Ag$_2$AuIn (I4/mmm, No. 139) | r2SCAN meta-GGA | energy above the ground-state hull 27 meV per atom | cohesive energy per atom 3.01 eV/atom | DOS(E$_F$) 0.27 per eV per atom | bare Sommerfeld coefficient 2.56 mJ/(mol K²) | density 11.93 g/cm^3 | formation enthalpy with spin-orbit coupling -0.122 eV/atom
europium dicarbide (EuC2) (C2/c, No. 15) | r2SCAN meta-GGA | energy above the ground-state hull 44 meV per atom | cohesive energy per atom 5.99 eV/atom | DOS(E$_F$) 0.63 per eV per atom | bare Sommerfeld coefficient 4.44 mJ/(mol K²) | density 5.76 g/cm^3
Hf$_2$Rh (Fd-3m, No. 227) | r2SCAN meta-GGA | energy above the ground-state hull 0.0 meV per atom | cohesive energy per atom 6.69 eV/atom | DOS(E$_F$) 0.81 per eV per atom | bare Sommerfeld coefficient 5.70 mJ/(mol K²) | density 13.12 g/cm^3 | formation enthalpy with spin-orbit coupling -0.645 eV/atom; vs experimental value: Sommerfeld coefficient 8.37 mJ/(mol K²) (Ti2Ni type, annealed 2 h at 1300 °C, low-temperature specific heat), formation enthalpy -201 kJ/mol
La$_2$Ni$_2$In$_3$ (C2/m, No. 12) | r2SCAN meta-GGA | energy above the ground-state hull 74 meV per atom | cohesive energy per atom 3.94 eV/atom | DOS(E$_F$) 0.70 per eV per atom | bare Sommerfeld coefficient 11.48 mJ/(mol K²) | density 7.78 g/cm^3
La2Ag3AuSn4 (P-4m2) | r2SCAN meta-GGA | energy above the ground-state hull 30 meV per atom | cohesive energy per atom 3.79 eV/atom | DOS(E$_F$) 0.42 per eV per atom | bare Sommerfeld coefficient 9.9 mJ/(mol K²) | density 8.60 g/cm^3 | formation enthalpy with spin-orbit coupling -0.499 eV/atom
NpSbTe (P4/nmm, No. 129) | r2SCAN+rVV10 | energy above the ground-state hull 0.0 meV per atom | cohesive energy per atom 4.52 eV/atom | DOS(E$_F$) 0.15 per eV per atom | bare Sommerfeld coefficient 1.05 mJ/(mol K²) | density 9.28 g/cm^3 | formation enthalpy with spin-orbit coupling -1.053 eV/atom
SrPd$_8$Cu$_4$ (I4/mmm, No. 139) | r2SCAN meta-GGA | energy above the ground-state hull 15 meV per atom | cohesive energy per atom 4.09 eV/atom | DOS(E$_F$) 0.57 per eV per atom | bare Sommerfeld coefficient 17.3 mJ/(mol K²) | density 9.99 g/cm^3
SmRhBi (Pnma, No. 62) | r2SCAN meta-GGA (remark: 4f levels left out) | energy above the ground-state hull 18 meV per atom | DOS(E$_F$) 0.55 per eV per atom | bare Sommerfeld coefficient 3.93 mJ/(mol K²) | density 11.06 g/cm^3 | formation enthalpy with spin-orbit coupling -0.799 eV/atom